Q: What does r²SCAN give for CdMgO2 (space group R3m) (+1.2% (0001) biaxial strain)?
A: The a is 3.413 angstrom, the c-axis length is 16.92 angstrom, the crystal density is 4.923 g cm⁻³, the mean nearest-neighbour (NN) spacing is 2.028 angstrom, the smallest first-neighbour distance of oxygen is 1.943 angstrom and the distance from oxygen to the furthest atom in its first coordination sphere is 2.209 angstrom.

Q: What does r²SCAN give for AuMg3N (space group Pm-3m)?
A: The a is 4.229 angstrom.

Task: estimate the GGA-PBEsol result for AlGaScN3 (space group Imm2) (at 2.5 gigapascals).
Answer: a 2.989 angstrom, unit-cell edge length b 4.318 angstrom, c-axis length 8.916 angstrom, crystal density 5.301 g cm⁻³, mean nearest-neighbour (NN) spacing 2.061 angstrom and smallest first-neighbour distance of nitrogen 2.026 angstrom

Task: estimate the LAK result for FeB-type HfSi.
Answer: a 6.929 angstrom, unit-cell edge length b 3.790 angstrom and c-axis length 5.260 angstrom
Measurements on it find a = 6.889, b = 3.772, c = 5.223 Å (diffraction, on the paper's own axes).

Q: What does HSE give for Ba3Sb2O8 (space group R-3m) (-1.2% (0001) biaxial strain)?
A: The a is 6.033 angstrom, the c-axis length is 21.46 angstrom, the crystal density is 5.769 g cm⁻³, the mean nearest-neighbour (NN) spacing is 2.040 angstrom, the smallest first-neighbour distance of antimony is 1.862 angstrom and the distance from antimony to the furthest atom in its first coordination sphere is 1.870 angstrom.

Task: estimate the r²SCAN result for the Ni_Fe defect (8-fold site) in Fe5Ge3 (space group P6_3/mcm) (1 of 20 replaced).
Answer: a 7.044 angstrom, c-axis length 4.807 angstrom, ⟨d⟩ from the doped site to its 8 NNs 2.433 angstrom and relative change in mean atomic volume 0.068 %

Task: estimate the r²SCAN result for the Ir_Co defect (13-fold site) in Co3Ti2Sc (space group P4/mmm) (1 of 12 replaced).
Answer: a 3.037 angstrom, c-axis length 9.249 angstrom, ⟨d⟩ from the doped site to its 13 NNs 2.813 angstrom and relative change in mean atomic volume 1.146 %

Q: What does r²SCAN give for SnPb4S4Se (space group R-3m)?
A: The a is 4.231 angstrom, the c-axis length is 51.82 angstrom, the crystal density is 7.162 g cm⁻³, the mean nearest-neighbour (NN) spacing is 2.978 angstrom, the smallest first-neighbour distance of selenium is 3.063 angstrom and the distance from selenium to the furthest atom in its first coordination sphere is 3.063 angstrom.

Q: What does r²SCAN give for Ca4Mg (space group Cc)?
A: The a is 10.11 angstrom, the unit-cell edge length b is 10.11 angstrom and the c-axis length is 7.789 angstrom.

Task: estimate the r²SCAN result for Pt5Sn (space group P-1).
Answer: a 4.048 angstrom, unit-cell edge length b 4.821 angstrom, c-axis length 5.645 angstrom, crystal density 18.96 g cm⁻³, mean nearest-neighbour (NN) spacing 2.795 angstrom and average distance from Sn to its 12 nearest neighbors 2.831 angstrom

Task: estimate the r²SCAN result for Cs4AuCuAs2 (space group C2/m) (-0.75% uniaxial strain along [100]).
Answer: a 7.736 angstrom, unit-cell edge length b 11.21 angstrom, c-axis length 6.607 angstrom, crystal density 5.459 g cm⁻³, mean nearest-neighbour (NN) spacing 3.002 angstrom and smallest first-neighbour distance of arsenic 2.323 angstrom

Q: What does r²SCAN give for B1 ZrC?
A: The a is 4.713 angstrom, the crystal density is 6.550 g cm⁻³, the mean nearest-neighbour (NN) spacing is 2.356 angstrom and the average distance from C to its 6 nearest neighbors is 2.356 angstrom.
Measurements on it find a = 4.689 Å (NaCl type) and a density of 6.51 g/cm³.

Q: What does r²SCAN give for Ti substituting for Ga (site 1 of 3) in Ga7AlAs8 (space group Fmm2) (1 in 21)?
A: The a is 8.021 angstrom, the unit-cell edge length b is 16.04 angstrom, the c-axis length is 11.38 angstrom, the ⟨d⟩ from the doped site to its 4 NNs is 2.510 angstrom and the relative change in mean atomic volume is 0.535 %.

Q: What does r²SCAN give for FeZn2 (space group Cmcm)?
A: The a is 2.613 angstrom, the unit-cell edge length b is 14.16 angstrom, the c-axis length is 4.234 angstrom, the crystal density is 7.912 g cm⁻³ and the mean nearest-neighbour (NN) spacing is 2.563 angstrom.

Q: What does GGA-PBEsol give for CoCuP2O7 (space group C2) (at 16 gigapascals)?
A: The a is 6.295 angstrom, the unit-cell edge length b is 7.960 angstrom, the c-axis length is 4.339 angstrom, the crystal density is 4.649 g cm⁻³, the mean nearest-neighbour (NN) spacing is 1.594 angstrom and the smallest first-neighbour distance of cobalt is 1.905 angstrom.

Q: What does r²SCAN give for NbV2TiO8 (space group Cmm2)?
A: The a is 6.483 angstrom, the unit-cell edge length b is 6.545 angstrom and the c-axis length is 5.937 angstrom.

Q: What does r²SCAN give for vacancy-ordered double perovskite Cs2TeCl6 (space group Fm-3m)?
A: The a is 10.54 angstrom, the crystal density is 3.433 g cm⁻³, the mean nearest-neighbour (NN) spacing is 2.815 angstrom and the shortest interatomic distance is 2.554 angstrom.
Experimentally, it has a = 10.47 Å (K2PtCl6 type (J1_1)) and a density of 3.5 g/cm³.

Q: What does r²SCAN give for Ge8S3Se4Te (space group P4/mmm)?
A: The a is 3.961 angstrom, the c-axis length is 22.31 angstrom, the crystal density is 5.315 g cm⁻³ and the mean nearest-neighbour (NN) spacing is 2.709 angstrom.

Task: estimate the r²SCAN result for the Cd_In defect (site 2 of 4) in In5CuNi6 (space group P-6m2) (1 of 15 replaced).
Answer: a 5.158 angstrom, c-axis length 8.504 angstrom, ⟨d⟩ from the doped site to its 6 NNs 2.628 angstrom and relative change in mean atomic volume -0.103 %

Task: estimate the r²SCAN result for In5AgMg4 (space group P4/mmm).
Answer: a 3.206 angstrom, c-axis length 21.56 angstrom, crystal density 5.838 g cm⁻³, mean nearest-neighbour (NN) spacing 3.112 angstrom and shortest interatomic distance 3.027 angstrom

Q: What does r²SCAN give for RuCuAl (space group Imma)?
A: The a is 4.645 angstrom, the unit-cell edge length b is 5.017 angstrom, the c-axis length is 6.647 angstrom, the crystal density is 8.217 g cm⁻³, the mean nearest-neighbour (NN) spacing is 2.481 angstrom and the smallest first-neighbour distance of ruthenium is 2.738 angstrom.

Task: estimate the HSE result for AlNa2H5 (space group P4/mmm) (+2.4% (110) biaxial strain).
Answer: a 5.355 angstrom, c-axis length 3.476 angstrom, crystal density 1.301 g cm⁻³, mean nearest-neighbour (NN) spacing 1.934 angstrom, smallest first-neighbour distance of hydrogen 1.723 angstrom and distance from hydrogen to the furthest atom in its first coordination sphere 1.740 angstrom

Task: estimate the r²SCAN result for Sr2Ga3Al (space group P-6m2).
Answer: a 4.344 angstrom, c-axis length 9.635 angstrom, crystal density 4.339 g cm⁻³ and mean nearest-neighbour (NN) spacing 2.826 angstrom

Task: estimate the r²SCAN result for NbZrP2 (space group P-6m2) (at 5 gigapascals).
Answer: a 3.501 angstrom, c-axis length 6.332 angstrom, crystal density 6.078 g cm⁻³, mean nearest-neighbour (NN) spacing 2.543 angstrom and mean distance between the phosphorus site and the 8 closest atoms 2.718 angstrom